film of Pt(001) on Li$_{2}$SiO$_{3}$(100) by r2SCAN+rVV10 with HSE06 band edges → n-type Schottky barrier 3.83 eV
HfW$_{2}$(100) grown on AlInN$_{2}$(010) [wurtzite (10-10)] by r2SCAN+rVV10 → minimum atom–atom distance between film and substrate 1.94 Å, interface dipole (ID) 0.244 eV
InZn$_{3}$Sr$_{4}$ [I4/mmm] by DFT-r2SCAN → bare Drude plasma energy 3.92 eV, minimum unscreened plasma energy over polarizations 3.86 eV, ħω of the lowest plasmon 9.49 eV, −Re(ε)/Im(ε) at a wavelength of 633 nm 0.56, solar-weighted absorptance of an optically thick sample 33 %, fraction of daylight transmitted by a 10-nm-thick film 36 %
manganese metagermanate ilmenite, 600 K by r2SCAN+U → lattice thermal conductivity (k$_{L}$) 5.1 W/(m·K), isotope-pure lattice thermal conductivity (LTC) 5.1 W/(m·K), lattice contribution to the thermal conductivity with 100 nm grains 3.9 W/(m·K), lattice thermal diffusivity α$_{L}$ 1.4 mm²/s, constant-volume heat capacity 3.64 MJ/(m³ K), heat-capacity-weighted anharmonic phonon linewidth as a percentage of frequency 4.0
MgLa$_{4}$ [I4/mmm] by DFT-r2SCAN → C$_{11}$ 48.4 GPa, C$_{12}$ 7.9 GPa, C$_{13}$ 23.0 GPa, C$_{33}$ 40.4 GPa, C$_{44}$ 30.8 GPa, C$_{66}$ 18.1 GPa
Ba$_{4}$O$_{3}$ [R-3m] by DFT-r2SCAN → ρ(300 K) for 8 nm × 8 nm wire (r2SCAN, SOC-corrected where applicable) 87.7 μΩ-cm, τ$_{Drude}$ (300 K, r2SCAN, SOC-corrected where applicable) 10.4 fs, phonon-limited resistivity at 77 K from the Ziman formula (r2SCAN, including any spin-orbit correction) 14.65 μΩ-cm, unscreened plasma frequency ω$_{p}$ from the r²SCAN functional 2.38 eV, d ln ρ$_{e}$-ph/dT at T = 300 K (r2SCAN, SOC-corrected where applicable) 0.359 % per K, maximum-to-minimum directional resistivity ratio from r2SCAN with any spin-orbit coupling correction 3.23
CaLaAgTe3 [P21/m], Ag vacancy by r2SCAN+rVV10 with HSE06 band edges → transition level ε(0/-) measured from the VBM 0.03 eV, transition level ε(0/-) measured down from the CBM 1.22 eV
Sn$_{5}$Rh$_{6}$B$_{2}$ [P-62m] by DFT-r2SCAN → rhodium 4d occupation number per atom 8.3, occupied Rh 4d band center relative to the Fermi level -3.16 eV, tin 5s occupation number per atom 1.4, occupied Sn 5s band center relative to the Fermi level -7.83 eV, tin 5p occupation number per atom 2.4, occupied Sn 5p band center relative to the Fermi level -3.91 eV
Lu3Fe2AlSi2 [Cmcm] by DFT-r2SCAN (remark: the magnetic order is undecided) → maximum magnetic moment on an individual atom 2.29 μ_B, saturation magnetisation μ_0M_s 0.00 T, absolute spin polarisation at the Fermi level 0.00 %, energy change from FM to the most stable non-FM ordering -54.4 meV per magnetic atom
Ti4NbC3N2 [R-3m] by DFT-r2SCAN → σ$_{abs}$/V for a small spherical nanoparticle in water at λ = 400–700 nm 16 μm²/μm³, σ$_{abs}$/V for a small spherical nanoparticle in water at λ = 700–1350 nm 11 μm²/μm³
glassy 88.3ZnO-6.7Ga$_{2}$O$_{3}$-5In$_{2}$O$_{3}$ (mol%) by r2SCAN+rVV10 (remark: a learned potential made the glass) → dens. 5.659 g cm⁻³, E-modulus 93.131 GPa, average coordination number of the cations 4.255, bond length averaged over all bonds 1.988 Å, formation energy relative to the pure elements -1.628 eV atom⁻¹
Ge$_{4}$SSe$_{2}$Te [Pm] by OFR2 → calculated bandgap energy 0.90 eV
FeAc$_{2}$NaS$_{6}$ [Fm-3m] by r2SCAN+rVV10 → volume 21.4 Å³ per atom
FeSe2 [Pa-3] by DFT (LDA) → bulk modulus B$_{0}$ 157 GPa [measured: FeSe2 (marcasite-type orthorhombic, Pnnm): bulk modulus = 121.6 GPa (single crystal, 300 K, single-crystal X-ray microdiffraction in diamond anvil cell)]
columbium (Nb), biaxially strained by +0.8% in the (110) plane by AM05 → calculated bandgap energy 0.00 eV [measured: unstrained Nb (Im-3m): band gap = 0 eV (a metal, no gap)]
AlSi2As [R3m] by DFT-r2SCAN → heat of formation -0.21 eV atom⁻¹
Zn$_{11}$CuHf [C2/m] by DFT-r2SCAN → C$_{46}$ 0.8 GPa
Zn$_{2}$La$_{2}$O$_{5}$ [Pnma], V$_{\mathrm{Zn}}$ center, 4c position, (x, y, z) = (0.04, 0.25, 0.95), growth chemical potentials minimizing the defect's E$_{form}$ by r2SCAN with HSE06 band edges → defect formation energy at mid-gap -0.56 eV
Ga$_{2}$Au$_{2}$Sr [P4/nmm] by DFT-r2SCAN → first-neighbor distance r(Au–Ga) 2.58 Å, first-neighbor distance r(Sr–Au) 3.43 Å
C$_{6}$H$_{6}$S$_{6}$ [P2$_{1}$/c] by HISS → electron band mass 1.45 m_0
Ti$_{2}$Ca$_{3}$O$_{7}$ [I4/mmm] by r2SCAN shifted to the HSE06 gap → direct absorption onset at α = 1 μm⁻¹ 4.34 eV, calculated absorption onset relative to the band gap 0.94 eV, direct absorption onset at α = 10 μm⁻¹ 4.56 eV, optical absorption coefficient for vertical transitions at a wavelength of 589 nm 0.00 per μm, ideal solar conversion efficiency of a 0.5 micron thick PV cell without phonon-assisted absorption 0.0 %
Mn$_{4}$CrMo [F-43m] by r2SCAN + SOC → orbital moment μ$_{L}$ of Cr for b-axis magnetisation -0.026 μ_B
CrVP [Ima2] by DFT-r2SCAN → incompressibility K 153 GPa
NiSi$_{2}$(001)/Si(001) interface with Se substituted for Si, 1.69 x 10^14 cm^-2 by DFT-r2SCAN (remark: a lone dopant may differ; an idealized interface; this method failed its lab check) → n-type SBH 0.19 eV, hole Schottky barrier height 0.59 eV
diarsenic triselenide (As$_{2}$Se$_{3}$) [R-3m] by r2SCAN+D4 → heat of formation -0.10 eV atom⁻¹ [measured: As2Se3 (phase not stated): formation enthalpy = -103 kJ/mol (single crystal, 298.15 K, uncertainty 21 kJ/mol, direct synthesis calorimetry)]
Cs$_{2}$H$_{2}$Te [C2/c] by r2SCAN+rVV10 → tellurium 5p occupation number per atom 5.4, occupied Te 5p band center relative to the valence band maximum -0.28 eV
Rb2CN2 [C2/m] by DFT-r2SCAN → mean on-site interatomic force constant (IFC) for Rb 38 N/m, mean on-site interatomic force constant (IFC) for C 821 N/m, mean on-site interatomic force constant (IFC) for N 436 N/m
CoIrRu [P3m1] by BEEF-vdW → magnetic moment 0.60 μ_B/atom
RhKF$_{4}$ [P2$_{1}$/c] by DFT-r2SCAN → density of states effective mass for electrons 6.2 m_0, effective density of states in the conduction band at 300 K 3.9e+20 cm⁻³, energy separation between the two lowest conduction bands 0.87 eV, effective hole mass 7.4 m_0, m$_{h}$* (DOS) 18 m_0, effective DOS N$_{v}$ (T = 300 K) 1.9e+21 cm⁻³
TaAmF$_{7}$ [P2$_{1}$/m] by DFT-r2SCAN → saturation magnetisation μ_0M_s 0.69 T
Nb$_{2}$Hf$_{2}$C$_{3}$ [C2/m] by DFT-r2SCAN → unsigned quadrupole coupling constant (QCC) of Nb 83.2 MHz, frequency of the uppermost Nb NQR line 13.7 MHz
ZnPt$_{5}$ [P4/mmm] by PET-OMat-S (machine-learned potential) (remark: without LO-TO splitting) → ω$_{max}$(Γ) 206 1/cm